Calculated properties

1. L12 NbZn3: PET-OMAD-S (machine-learned potential) lowest zone-centre optic mode frequency (negative when imaginary) 134.5 cm⁻¹, isotropically averaged linear thermal expansion coefficient (TEC) at 300 K 14.00 ppm/K, average Grüneisen parameter at 300 K 2.087, constant-pressure heat capacity at 300 K 97.08 J/(mol K), 298.15 K entropy 133.64 J/(mol K)
2. fluorite-type BaBr2: PBEsol lowest zone-centre optic mode frequency (negative when imaginary) 97.63 cm⁻¹, isotropically averaged linear thermal expansion coefficient (TEC) at 300 K 23.54 ppm/K, average Grüneisen parameter at 300 K 1.799, constant-pressure heat capacity at 300 K 76.53 J/(mol K), 298.15 K entropy 147.24 J/(mol K); vs expt.: BaBr2 (Pnma): heat capacity = 77 J/(mol K) (298 K), standard entropy = 146 J/(mol K) (298 K)
3. lead tin telluride (PbSn2Te3) (space group No. 164): PBEsol lowest zone-centre optic mode frequency (negative when imaginary) 27.66 cm⁻¹, isotropically averaged linear thermal expansion coefficient (TEC) at 300 K 19.05 ppm/K, α_⊥c(300 K) 20.02 ppm/K, linear thermal expansivity along c at 300 K 17.12 ppm/K, average Grüneisen parameter at 300 K 2.067, constant-pressure heat capacity at 300 K 153.06 J/(mol K)
4. NiAs-type BaO (space group P63/mmc): PBEsol lowest zone-centre optic mode frequency (negative when imaginary) 81.80 cm⁻¹, isotropically averaged linear thermal expansion coefficient (TEC) at 300 K 15.65 ppm/K, α_⊥c(300 K) 16.18 ppm/K, linear thermal expansivity along c at 300 K 14.60 ppm/K, average Grüneisen parameter at 300 K 1.843, constant-pressure heat capacity at 300 K 47.64 J/(mol K); vs expt.: BaO (B1, Fm-3m): linear thermal expansion coefficient = 17.8 10⁻⁶/K (293 to 1148 K); BaO (Fm-3m): linear thermal expansion coefficient = 12.8 10⁻⁶/K, Grüneisen parameter = 1.56, heat capacity = 47.3 J/(mol K) (298.15 K); BaO (cubic, Fm-3m): linear thermal expansion coefficient = 17.8 10⁻⁶/K
5. GaAl5P3As3 (space group Pmm2): PBEsol lowest zone-centre optic mode frequency (negative when imaginary) 70.47 cm⁻¹, isotropically averaged linear thermal expansion coefficient (TEC) at 300 K 3.375 ppm/K, average Grüneisen parameter at 300 K 0.482, constant-pressure heat capacity at 300 K 259.3 J/(mol K), 298.15 K entropy 308.4 J/(mol K)
6. cubic antiperovskite Li3OBr: PBEsol lowest zone-centre optic mode frequency (negative when imaginary) 163.9 cm⁻¹, isotropically averaged linear thermal expansion coefficient (TEC) at 300 K 22.48 ppm/K, average Grüneisen parameter at 300 K 1.277, constant-pressure heat capacity at 300 K 106.10 J/(mol K), 298.15 K entropy 110.35 J/(mol K)
7. LaV2Si2C (space group P4/mmm): PET-OMAD-S (machine-learned potential) lowest zone-centre optic mode frequency (negative when imaginary) 146.3 cm⁻¹, isotropically averaged linear thermal expansion coefficient (TEC) at 300 K 8.650 ppm/K, average Grüneisen parameter at 300 K 1.574, constant-pressure heat capacity at 300 K 128.22 J/(mol K), 298.15 K entropy 136.86 J/(mol K)
8. sulvanite-type Cu3VTe4 (space group No. 215): PBEsol lowest zone-centre optic mode frequency (negative when imaginary) 62.27 cm⁻¹, isotropically averaged linear thermal expansion coefficient (TEC) at 300 K 10.74 ppm/K, average Grüneisen parameter at 300 K 0.701, constant-pressure heat capacity at 300 K 190.72 J/(mol K), 298.15 K entropy 303.36 J/(mol K)
9. trigonal Ti2C (space group No. 166): PET-OMAD-S (machine-learned potential) lowest zone-centre optic mode frequency (negative when imaginary) 261.1 cm⁻¹, isotropically averaged linear thermal expansion coefficient (TEC) at 300 K 2.402 ppm/K, average Grüneisen parameter at 300 K 0.374, constant-pressure heat capacity at 300 K 56.34 J/(mol K), 298.15 K entropy 50.58 J/(mol K)
10. InAlPAs (space group No. 160): PET-OMAD-S (machine-learned potential) lowest zone-centre optic mode frequency (negative when imaginary) 56.51 cm⁻¹, isotropically averaged linear thermal expansion coefficient (TEC) at 300 K 4.274 ppm/K, α_⊥c(300 K) 5.175 ppm/K, linear thermal expansivity along c at 300 K 2.474 ppm/K, average Grüneisen parameter at 300 K 0.542, constant-pressure heat capacity at 300 K 89.72 J/(mol K)
11. IrPt3 intermetallic (space group No. 123): PBEsol lowest zone-centre optic mode frequency (negative when imaginary) 81.71 cm⁻¹, isotropically averaged linear thermal expansion coefficient (TEC) at 300 K 7.723 ppm/K, average Grüneisen parameter at 300 K 2.547, constant-pressure heat capacity at 300 K 102.44 J/(mol K), 298.15 K entropy 158.72 J/(mol K)
12. HfSi (space group Cmcm): PBEsol lowest zone-centre optic mode frequency (negative when imaginary) 118.1 cm⁻¹, isotropically averaged linear thermal expansion coefficient (TEC) at 300 K 7.297 ppm/K, average Grüneisen parameter at 300 K 1.607, constant-pressure heat capacity at 300 K 44.80 J/(mol K), 298.15 K entropy 54.26 J/(mol K)
13. Ni2AuPb intermetallic (space group No. 225): r²SCAN lowest zone-centre optic mode frequency (negative when imaginary) 113.2 cm⁻¹, isotropically averaged linear thermal expansion coefficient (TEC) at 300 K 20.89 ppm/K, average Grüneisen parameter at 300 K 3.340, constant-pressure heat capacity at 300 K 105.12 J/(mol K), 298.15 K entropy 181.28 J/(mol K)
14. marcasite-type OsSb2: PBEsol lowest zone-centre optic mode frequency (negative when imaginary) 92.89 cm⁻¹, isotropically averaged linear thermal expansion coefficient (TEC) at 300 K 6.148 ppm/K, average Grüneisen parameter at 300 K 1.411, constant-pressure heat capacity at 300 K 71.73 J/(mol K), 298.15 K entropy 103.32 J/(mol K)
15. copper indium selenide (CuInSe2) (space group No. 156): PBEsol lowest zone-centre optic mode frequency (negative when imaginary) 29.39 cm⁻¹, isotropically averaged linear thermal expansion coefficient (TEC) at 300 K 7.091 ppm/K, α_⊥c(300 K) 7.085 ppm/K, linear thermal expansivity along c at 300 K 7.104 ppm/K, average Grüneisen parameter at 300 K 0.763, constant-pressure heat capacity at 300 K 96.24 J/(mol K); vs expt.: CuInSe2 (I-42d): linear thermal expansion coefficient = 6.6 10⁻⁶/K, linear thermal expansion coefficient = 9.15 10⁻⁶/K (in the basal plane, 300 K, powder X-ray diffraction), linear thermal expansion coefficient = 8.6 10⁻⁶/K (along c)
16. ZrNiCuAl (space group F-43m): PBEsol lowest zone-centre optic mode frequency (negative when imaginary) 121.7 cm⁻¹, isotropically averaged linear thermal expansion coefficient (TEC) at 300 K 11.26 ppm/K, average Grüneisen parameter at 300 K 1.894, constant-pressure heat capacity at 300 K 96.08 J/(mol K), 298.15 K entropy 131.12 J/(mol K)
17. vanadium sulfide (VS) (space group No. 187): PET-OMAD-S (machine-learned potential) lowest zone-centre optic mode frequency (negative when imaginary) 398.5 cm⁻¹, isotropically averaged linear thermal expansion coefficient (TEC) at 300 K 8.875 ppm/K, α_⊥c(300 K) 8.725 ppm/K, linear thermal expansivity along c at 300 K 9.175 ppm/K, average Grüneisen parameter at 300 K 1.667, constant-pressure heat capacity at 300 K 42.40 J/(mol K)
18. Ga5P3Sb2 (space group No. 119): PET-OMAD-S (machine-learned potential) lowest zone-centre optic mode frequency (negative when imaginary) 49.18 cm⁻¹, isotropically averaged linear thermal expansion coefficient (TEC) at 300 K 2.365 ppm/K, average Grüneisen parameter at 300 K 0.279, constant-pressure heat capacity at 300 K 228.5 J/(mol K), 298.15 K entropy 327.0 J/(mol K)
19. beta-MoSi2: r²SCAN lowest zone-centre optic mode frequency (negative when imaginary) 199.3 cm⁻¹, isotropically averaged linear thermal expansion coefficient (TEC) at 300 K 6.901 ppm/K, α_⊥c(300 K) 7.663 ppm/K, linear thermal expansivity along c at 300 K 5.378 ppm/K, average Grüneisen parameter at 300 K 1.750, constant-pressure heat capacity at 300 K 63.81 J/(mol K); vs expt.: MoSi2 (I4/mmm): linear thermal expansion coefficient = 8.3 10⁻⁶/K, linear thermal expansion coefficient = 9.4 10⁻⁶/K (along c), heat capacity = 64.14 J/(mol K) (300 K); MoSi2 (tetragonal, I4/mmm): linear thermal expansion coefficient = 8.25 10⁻⁶/K (in the basal plane, 293 to 1343 K)
20. barium magnesium aluminum arsenide (Ba2MgAl2As4) (space group No. 12): PET-OMAD-S (machine-learned potential) lowest zone-centre optic mode frequency (negative when imaginary) 55.57 cm⁻¹, isotropically averaged linear thermal expansion coefficient (TEC) at 300 K 16.36 ppm/K, average Grüneisen parameter at 300 K 1.376, constant-pressure heat capacity at 300 K 216.00 J/(mol K), 298.15 K entropy 333.90 J/(mol K)
21. tantalum tungsten nitride (TaWN2) (space group No. 36): PET-OMAD-S (machine-learned potential) lowest zone-centre optic mode frequency (negative when imaginary) 137.1 cm⁻¹, isotropically averaged linear thermal expansion coefficient (TEC) at 300 K 5.527 ppm/K, average Grüneisen parameter at 300 K 1.826, constant-pressure heat capacity at 300 K 79.28 J/(mol K), 298.15 K entropy 80.04 J/(mol K)
22. Pd2AuAl (space group P4/mmm): PBEsol lowest zone-centre optic mode frequency (negative when imaginary) 92.13 cm⁻¹, isotropically averaged linear thermal expansion coefficient (TEC) at 300 K 11.60 ppm/K, average Grüneisen parameter at 300 K 2.346, constant-pressure heat capacity at 300 K 96.96 J/(mol K), 298.15 K entropy 142.08 J/(mol K)
23. InAl3N4 (space group Pm): PBEsol lowest zone-centre optic mode frequency (negative when imaginary) 130.6 cm⁻¹, isotropically averaged linear thermal expansion coefficient (TEC) at 300 K 3.492 ppm/K, average Grüneisen parameter at 300 K 0.808, constant-pressure heat capacity at 300 K 132.56 J/(mol K), 298.15 K entropy 106.08 J/(mol K)
24. magnesite (MgCO3), at 10 gigapascals: PET-OMAD-S (machine-learned potential) lowest zone-centre optic mode frequency (negative when imaginary) 226.3 cm⁻¹, isotropically averaged linear thermal expansion coefficient (TEC) at 300 K 5.687 ppm/K, average Grüneisen parameter at 300 K 0.937, constant-pressure heat capacity at 300 K 72.70 J/(mol K), 298.15 K entropy 58.40 J/(mol K); vs expt.: MgCO3 (R-3c) at ambient pressure: heat capacity = 75.52 J/(mol K) (298 K); MgCO3 (calcite, R-3c) at ambient pressure: linear thermal expansion coefficient = 11 10⁻⁶/K (single value for anisotropic crystal); MgCO3 (magnesite, R-3c) at ambient pressure: Grüneisen parameter = 1.32 (298 K), standard entropy = 65.7 J/(mol K) (298.15 K)
25. MgYPdAg intermetallic (space group No. 216): PBEsol lowest zone-centre optic mode frequency (negative when imaginary) 72.71 cm⁻¹, isotropically averaged linear thermal expansion coefficient (TEC) at 300 K 16.80 ppm/K, average Grüneisen parameter at 300 K 2.080, constant-pressure heat capacity at 300 K 100.84 J/(mol K), 298.15 K entropy 169.72 J/(mol K)
26. Mg3BN3 (space group P4/mmm), at 5 GPa: LDA lowest zone-centre optic mode frequency (negative when imaginary) 145.8 cm⁻¹, isotropically averaged linear thermal expansion coefficient (TEC) at 300 K 8.992 ppm/K, α_⊥c(300 K) 10.10 ppm/K, linear thermal expansivity along c at 300 K 6.771 ppm/K, average Grüneisen parameter at 300 K 1.415, constant-pressure heat capacity at 300 K 120.82 J/(mol K)
27. GeSi4 (space group No. 74): r²SCAN lowest zone-centre optic mode frequency (negative when imaginary) 82.79 cm⁻¹, isotropically averaged linear thermal expansion coefficient (TEC) at 300 K 2.861 ppm/K, average Grüneisen parameter at 300 K 0.483, constant-pressure heat capacity at 300 K 102.10 J/(mol K), 298.15 K entropy 108.40 J/(mol K)
28. rubidium chloride (RbCl) (space group No. 194): PBEsol lowest zone-centre optic mode frequency (negative when imaginary) 64.12 cm⁻¹, isotropically averaged linear thermal expansion coefficient (TEC) at 300 K 39.09 ppm/K, α_⊥c(300 K) 39.00 ppm/K, linear thermal expansivity along c at 300 K 39.26 ppm/K, average Grüneisen parameter at 300 K 1.625, constant-pressure heat capacity at 300 K 51.78 J/(mol K); vs expt.: RbCl (Fm-3m): linear thermal expansion coefficient = 36.1 10⁻⁶/K (300 K), linear thermal expansion coefficient = 35.4 10⁻⁶/K (300 K), Grüneisen parameter = 1.53 (298.15 K, thermodynamic), heat capacity = 52.41 J/(mol K) (298 K); RbCl (NaCl type, Fm-3m): linear thermal expansion coefficient = 36 10⁻⁶/K
29. scandium indium nitride (Sc2InN3) (space group No. 47): PET-OMAD-S (machine-learned potential) lowest zone-centre optic mode frequency (negative when imaginary) 110.1 cm⁻¹, isotropically averaged linear thermal expansion coefficient (TEC) at 300 K 9.600 ppm/K, average Grüneisen parameter at 300 K 1.949, constant-pressure heat capacity at 300 K 121.26 J/(mol K), 298.15 K entropy 114.90 J/(mol K)
30. Ba2HgGe (space group Fm-3m): PBEsol lowest zone-centre optic mode frequency (negative when imaginary) 52.57 cm⁻¹, isotropically averaged linear thermal expansion coefficient (TEC) at 300 K 15.42 ppm/K, average Grüneisen parameter at 300 K 1.203, constant-pressure heat capacity at 300 K 101.12 J/(mol K), 298.15 K entropy 220.76 J/(mol K)
31. VZn3 intermetallic (space group No. 221): PBEsol lowest zone-centre optic mode frequency (negative when imaginary) 160.4 cm⁻¹, isotropically averaged linear thermal expansion coefficient (TEC) at 300 K 12.16 ppm/K, average Grüneisen parameter at 300 K 1.699, constant-pressure heat capacity at 300 K 96.24 J/(mol K), 298.15 K entropy 121.96 J/(mol K)
32. Ti3C2N (space group I4/mmm): PET-OMAD-S (machine-learned potential) lowest zone-centre optic mode frequency (negative when imaginary) 234.3 cm⁻¹, isotropically averaged linear thermal expansion coefficient (TEC) at 300 K 4.944 ppm/K, average Grüneisen parameter at 300 K 1.297, constant-pressure heat capacity at 300 K 105.12 J/(mol K), 298.15 K entropy 81.12 J/(mol K)